Calculations on Cu2HfRuS5 (R3m) with r2SCAN+rVV10 (remark: the magnetic order is undecided) yield a largest atomic moment of 0.12 μB, a magnetisation of 0.01 T, a size of the spin polarisation at Fermi level of 9 % and a lead of parallel spins over the best other order of 1 meV per magnetic atom.
Calculations on Ca3HfZrO7 (I4mm) with DFT-r2SCAN yield a mean electron effective mass of 0.56 m_e.
With DFT-r2SCAN, we obtain for AgCd2AlS4 (I-42m) (at 300 K) a lattice thermal conductivity of 2.2 W/(m K), an isotopically pure lattice thermal conductivity of 2.2 W/(m K), a lattice thermal conductivity in 100 nm grains of 1.2 W/(m K), a lattice thermal diffusivity of 1.4 mm²/s, an isochoric heat capacity of 1.61 MJ/(m³ K) and a heat capacity weighted anharmonic linewidth percent of frequency of 2.5.
Calculations on Mg₃CdTe₄ (P-43m) (under an applied pressure of 2 GPa) with DFT-HSE06 yield a calculated smallest direct gap of 2.884 eV. Experiment gives Mg3CdTe4 (alloy, F-43m) a band gap of 2.8 eV (film).
Calculations on Ga6P3Sb2As (Cm) with DFT-PBEsol yield a longitudinal speed of sound in a polycrystal of 4.990 km/s, a transverse speed of sound in a polycrystal of 2.894 km/s and an elastic Debye temperature of 335.9 K.
Calculations on BaMgGa (P-62m) with DFT-r2SCAN yield a states at the Fermi level of 0.42 per eV per atom.
Calculations on Fe on B's site in h-BN (P63/mmc) with DD-RSH-CAM yield a transition level above valence band (+2/0) of 0.42 eV, a transition level below conduction band (+2/0) of 6.32 eV, a transition level above valence band (0/-1) of 4.53 eV, a transition level below conduction band (0/-1) of 2.21 eV, a transition level above valence band (-1/-2) of 6.54 eV and a transition level below conduction band (-1/-2) of 0.20 eV.
Calculations on PdCuAu (I4mm) with DFT-r2SCAN yield an interband ε2 (0.5 eV) of 28, an interband ε2 (0.75 eV) of 22, an interband ε2 (1 eV) of 29, an interband ε2 (1.25 eV) of 30, an interband ε2 (1.5 eV) of 22 and an interband ε2 (2 eV) of 15.
With r2SCAN+rVV10, we obtain for CaCu₄In (F-43m) a density of states within about 0.2 eV of the Fermi level of 0.435 states/eV per atom.
With r2SCAN+rVV10, we obtain for P-3m1 MgAl₂C₂(0001) covered by P-6m2 TaN(11-20) a shortest distance across of 1.98 Å and an interface dipole of 1.39 eV.
With DFT-r2SCAN, we obtain for AgNb4O9(AsO4) (Cmcm) a volume of 14.4 Å³/atom.
Calculations on Ag₃VSe₂S₂ (Cmm2) with r2SCAN + SOC (remark: The undoped crystal's own electrons and holes change the coefficient by 10 μV/K or more up to 10¹⁸ per cm³ at 600 K and up to 10¹⁹ at 900 K, and the second set's often at heavier doping and lower temperature too. Those values hang on the gap, and on giving electrons and holes the same relaxation time. r2SCAN usually makes a gap too narrow. HSE06 gives these bands a gap of 1.57 eV) yield a undoped conductivity over relaxation time (a, 600 K) of 0.0095 ×10¹⁸ per Ω m s, a undoped conductivity over relaxation time (a, 900 K) of 0.21 ×10¹⁸ per Ω m s, a undoped conductivity over relaxation time (b, 600 K) of 0.010 ×10¹⁸ per Ω m s, a undoped conductivity over relaxation time (b, 900 K) of 0.24 ×10¹⁸ per Ω m s, a undoped conductivity over relaxation time (c, 600 K) of 0.0089 ×10¹⁸ per Ω m s and a undoped conductivity over relaxation time (c, 900 K) of 0.20 ×10¹⁸ per Ω m s.
Calculations on Mn₂MoO₄ (Fd-3m) with r2SCAN+U yield a largest atomic moment of 4.21 μB, a magnetisation of 1.10 T and a lead of parallel spins over the best other order of -69 meV per magnetic atom.
With DFT (LDA), we obtain for Ba₂FeNi₃P₈ (P-4m2) a density of states within about 0.4 eV of the Fermi level of 0.520 states/eV per atom, a spin polarisation near the Fermi level of -10.08 % and a largest spin moment on one atom of 0.798 μB.
Calculations on Bi₂Ru₂O₇ (Fd-3m) with DFT-r2SCAN yield a formation energy of -1.23 eV/atom.
Calculations on RuNi7Si8 (Cm) with revTPSS (remark: doubtful: it includes the strain energy of another functional's geometry) yield a formation energy of -0.58 eV/atom.
With DFT-r2SCAN, we obtain for CaAl₂S₄ (Pnma) a bulk over shear modulus of 2.11, a longitudinal sound speed of 6.41 km/s, a transverse sound speed of 3.46 km/s, a mean sound speed of 3.86 km/s, a Debye temperature of 413 K and a minimum lattice thermal conductivity of 0.96 W/(m K).
With r2SCAN+rVV10, we obtain for Cs₂KGaAs₂ (Ibam) an energy above hull of 0.0 meV/atom, a cohesive energy of 2.57 eV/atom and a density of 4.29 g/cm³.
Calculations on Ti₂RhN (R-3m) with DFT-r2SCAN yield a formation energy of -1.29 eV/atom.
With DFT-r2SCAN, we obtain for CaAu₂Al₄Si (P4/nmm) a bulk modulus of 100 GPa.
Calculations on a Sb-on-Ga antisite (Sb_Ga) in Ga₈SbAs₇ (F-43m) (16e site at (0.62, 0.62, 0.62), most favorable growth conditions for the defect) with r2SCAN with HSE06 band edges (remark: further charges may be stable) yield a formation energy with Fermi level in mid gap of 1.79 eV.
Calculations on Hf3ZnGa3 (C2/m) with r2SCAN+SOC yield a density of states within about 0.4 eV of the Fermi level of 0.456 states/eV per atom.
With DFT-r2SCAN, we obtain for Mg2InSn3 (P4/mmm) a field gradient Vzz (Mg) of 0.04 ×10²¹ V/m², a field gradient Vzz (In) of 3.05 ×10²¹ V/m², a field gradient's asymmetry (In) of 0.00, a quadrupole coupling size (In) of 56.9 MHz and a highest NQR line (In) of 9.49 MHz.
With r2SCAN+rVV10 with HSE06 band edges, we obtain for C₁₃H₂₀N₂O (P-1) a p type limit above valence band of 0.87 eV and a n type limit below conduction band of 1.88 eV.
With PET-OMat-S+D3(BJ) (machine-learned potential), we obtain for NaLi₂LaP₂ (P-3m1) a lowest optical phonon at the zone centre (negative if imaginary) of 120.3 cm⁻¹.
Calculations on SnP2Se3S3 (R3) with r2SCAN+rVV10 yield an electrons per atom (filled shells, S 3p) of 4.5 and a band centre from the valence band top (filled shells, S 3p) of -2.76 eV.
Calculations on HfGe2 (P6/mmm) with vdW-DF3-opt2 yield a volume of 18.6 Å³/atom. Measurements on HfGe2 (Cmcm) find a volume of 18.03 Å³/atom (diffraction).
With PET-OMat-S (machine-learned potential), we obtain for Li₂SnGeS₄ (Cm) ((100) biaxial strain, ε = -1%) a volume of 21.8 Å³/atom.
Calculations on CaInSn₄ (Cmmm) with DFT-r2SCAN yield a quadrupole coupling size (In) of 134 MHz and a highest NQR line (In) of 21.8 MHz.
Calculations on Fm-3m MgO(100) covered by Fddd Ag₂SO₄(111) with r2SCAN+rVV10 yield a work of separation of 0.71 J/m², a shortest distance across of 2.13 Å and an interface dipole of 0.37 eV.
With TPSS, we obtain for Pd (Im-3m) a density of states within about 0.4 eV of the Fermi level of 1.235 states/eV per atom.
With r2SCAN+U, we obtain for FeCmTeO₆ (P-31c) an electron density of states mass of 2.1 m_e, an effective density of conduction states at 300 K of 7.9e+19 per cm³, a distance to the next conduction band of its spin of 0.00 eV, a distance to the conduction bottom of the other spin of 1.00 eV, a hole mass of 3.0 m_e and a hole density of states mass of 4.2 m_e.